BiMnO<sub>5</sub>As (space group P-1, No. 2); r2SCAN+U; Néel temperature T<sub>N</sub> 12 K; mean-field ordering temperature 19 K; T<sub>CW</sub> -15 K; total magnon bandwidth W<sub>mag</sub> 2.3 meV; spin-wave velocity along the fastest direction 1.3 km/s; lowest magnon velocity 0.30 km/s
AuPd<sub>4</sub>V (space group Pmmm, No. 47); DFT (r2SCAN); Néel temperature T<sub>N</sub> 276 K; mean-field ordering temperature 539 K; T<sub>CW</sub> -398 K; total magnon bandwidth W<sub>mag</sub> 207 meV
CaMnSi2O6 (space group C2/c); r2SCAN+U; Néel temperature T<sub>N</sub> 8.6 K; mean-field ordering temperature 27 K; T<sub>CW</sub> -34 K; total magnon bandwidth W<sub>mag</sub> 3.2 meV; spin-wave velocity along the fastest direction 1.2 km/s; lowest magnon velocity 0.38 km/s
triphylite (FeLiPO<sub>4</sub>); r2SCAN+U; Néel temperature T<sub>N</sub> 28 K; mean-field ordering temperature 42 K; T<sub>CW</sub> -56 K; total magnon bandwidth W<sub>mag</sub> 6.1 meV; spin-wave velocity along the fastest direction 2.1 km/s; vs observed: Néel temperature = 50 K (olivine), Curie-Weiss temperature = -78 K (give or take 15, a mean over directions, from the magnetic susceptibility, on a single crystal)
MgNb4VO12 (space group P1); r2SCAN+U; Néel temperature T<sub>N</sub> 4.5 K; mean-field ordering temperature 12 K; T<sub>CW</sub> -8.9 K; total magnon bandwidth W<sub>mag</sub> 2.5 meV; spin-wave velocity along the fastest direction 1.6 km/s; lowest magnon velocity 0.37 km/s
Ba<sub>2</sub>FeB<sub>2</sub>O<sub>6</sub> (space group P-1, No. 2); r2SCAN+U; Néel temperature T<sub>N</sub> 11 K; mean-field ordering temperature 22 K; T<sub>CW</sub> -25 K; total magnon bandwidth W<sub>mag</sub> 3.0 meV; spin-wave velocity along the fastest direction 2.1 km/s; lowest magnon velocity 0.54 km/s
Rb<sub>2</sub>Mn<sub>2</sub>C<sub>12</sub>O<sub>12</sub>·2H<sub>2</sub>O (space group P2<sub>1</sub>/c, No. 14); r2SCAN+rVV10; Néel temperature T<sub>N</sub> 7.2 K; mean-field ordering temperature 16 K; T<sub>CW</sub> -18 K; total magnon bandwidth W<sub>mag</sub> 1.6 meV; spin-wave velocity along the fastest direction 0.94 km/s; lowest magnon velocity 0.31 km/s
Ti2PtIn (space group P4/mmm); DFT (r2SCAN); Néel temperature T<sub>N</sub> 166 K; mean-field ordering temperature 344 K; total magnon bandwidth W<sub>mag</sub> 470 meV
FeAg<sub>2</sub>RbF<sub>8</sub> (space group P-1, No. 2); r2SCAN+U; Néel temperature T<sub>N</sub> 177 K; mean-field ordering temperature 384 K; T<sub>CW</sub> -184 K; total magnon bandwidth W<sub>mag</sub> 131 meV; spin-wave velocity along the fastest direction 6.1 km/s; lowest magnon velocity 1.3 km/s